First-principles data

CsS3 in P-1; r2SCAN+rVV10; theoretical band gap 1.68 eV
Hg2GeTe4 in Pc; QSGW; theoretical band gap 1.07 eV; vs experiment: Hg2GeTe4 (I-4): band gap = 0.4 eV (polycrystal, Goldsmid-Sharp estimate from the measured Seebeck maximum)
NdYBI2Br6 in C2; hybrid DFT (HSE06) (remark: 4f levels left out); theoretical band gap 3.40 eV
Hf2SnS2Se4 in P3m1; MN15; theoretical band gap 2.33 eV